compound, symmetry, theory, result, experimental value
LuWO4, P2/c, r2SCAN+U, mean linear CTE at 300 K 7.0 ppm/°C; average linear thermal expansion coefficient between 300 and 1000 K 8.1 ppm/°C; direction-averaged linear thermal expansivity at 300 K from a full quasi-harmonic calculation 7.3 ppm/°C; average Gruneisen parameter at 300 K 1.32; (∂P/∂T)_V at 300 K 3.5 MPa/K; ZPE-induced relative change in equilibrium volume 0.60 % of volume, -
alpha-Zr, P63/mmc, r2SCAN meta-GGA, mean linear CTE at 300 K 6.0 ppm/°C; average linear thermal expansion coefficient between 300 and 1000 K 6.3 ppm/°C; direction-averaged linear thermal expansivity at 300 K from a full quasi-harmonic calculation 6.2 ppm/°C; electronic thermal expansion coefficient αel 0.1 ppm/°C; average Gruneisen parameter at 300 K 0.98; (∂P/∂T)_V at 300 K 1.7 MPa/K, "linear thermal expansion coefficient = 5.78 10⁻⁶/K (hcp), Grüneisen parameter = 0.83"
MnGa2O4, Fd-3m, r2SCAN+U, mean linear CTE at 300 K 6.7 ppm/°C; average linear thermal expansion coefficient between 300 and 1000 K 8.2 ppm/°C; direction-averaged linear thermal expansivity at 300 K from a full quasi-harmonic calculation 6.8 ppm/°C; average Gruneisen parameter at 300 K 1.24; (∂P/∂T)_V at 300 K 3.6 MPa/K; ZPE-induced relative change in equilibrium volume 0.76 % of volume, -
WRu7, P-6m2, r2SCAN meta-GGA, mean linear CTE at 300 K 6.1 ppm/°C; average linear thermal expansion coefficient between 300 and 1000 K 6.5 ppm/°C; direction-averaged linear thermal expansivity at 300 K from a full quasi-harmonic calculation 6.3 ppm/°C; electronic thermal expansion coefficient αel 0.1 ppm/°C; average Gruneisen parameter at 300 K 2.11; (∂P/∂T)_V at 300 K 6.0 MPa/K, -
alpha-quartz GeO2, -, r2SCAN meta-GGA, mean linear CTE at 300 K 8.4 ppm/°C; average linear thermal expansion coefficient between 300 and 1000 K 9.9 ppm/°C; direction-averaged linear thermal expansivity at 300 K from a full quasi-harmonic calculation 8.5 ppm/°C; average Gruneisen parameter at 300 K 0.47; (∂P/∂T)_V at 300 K 0.99 MPa/K; ZPE-induced relative change in equilibrium volume 0.77 % of volume, "GeO2 (amorphous): linear thermal expansion coefficient = 6.9 10⁻⁶/K (298 K); GeO2 (rutile, P42/mnm): Grüneisen parameter = 1.166 (293 K, thermal, from Hill average bulk modulus, ultrasonic pulse)"
Bi2In4S9, P-3c1, r2SCAN meta-GGA, mean linear CTE at 300 K 10.1 ppm/°C; average linear thermal expansion coefficient between 300 and 1000 K 10.7 ppm/°C; direction-averaged linear thermal expansivity at 300 K from a full quasi-harmonic calculation 10.6 ppm/°C; average Gruneisen parameter at 300 K 1.41; (∂P/∂T)_V at 300 K 2.3 MPa/K; ZPE-induced relative change in equilibrium volume 0.44 % of volume, -
Ir3Si, I4/mcm, r2SCAN meta-GGA, mean linear CTE at 300 K 7.3 ppm/°C; average linear thermal expansion coefficient between 300 and 1000 K 7.8 ppm/°C; direction-averaged linear thermal expansivity at 300 K from a full quasi-harmonic calculation 7.7 ppm/°C; electronic thermal expansion coefficient αel 0.1 ppm/°C; average Gruneisen parameter at 300 K 2.48; (∂P/∂T)_V at 300 K 7.0 MPa/K, -
Ti2Si, I4/mcm, r2SCAN meta-GGA, mean linear CTE at 300 K 7.6 ppm/°C; average linear thermal expansion coefficient between 300 and 1000 K 8.5 ppm/°C; direction-averaged linear thermal expansivity at 300 K from a full quasi-harmonic calculation 7.8 ppm/°C; electronic thermal expansion coefficient αel 0.1 ppm/°C; average Gruneisen parameter at 300 K 1.41; (∂P/∂T)_V at 300 K 3.3 MPa/K, -
Cu2BeGeS4, I-42m, r2SCAN meta-GGA, mean linear CTE at 300 K 9.6 ppm/°C; average linear thermal expansion coefficient between 300 and 1000 K 11.0 ppm/°C; direction-averaged linear thermal expansivity at 300 K from a full quasi-harmonic calculation 10.0 ppm/°C; average Gruneisen parameter at 300 K 1.19; (∂P/∂T)_V at 300 K 2.5 MPa/K; ZPE-induced relative change in equilibrium volume 0.75 % of volume, -
Mg2V2O7, P-1, r2SCAN meta-GGA, mean linear CTE at 300 K 12.4 ppm/°C; average Gruneisen parameter at 300 K 1.23; (∂P/∂T)_V at 300 K 3.0 MPa/K; ZPE-induced relative change in equilibrium volume 0.97 % of volume; V(300 K) 12.26 A^3/atom; ρ(300 K) 3.23 g/cm^3, "volume = 12.13 Å³/atom (diffraction), density = 3.26 g/cm³ (triclinic, from X-ray cell)"